The electron affinity is 0.13 eV for terbium and 1.16 eV for nickel.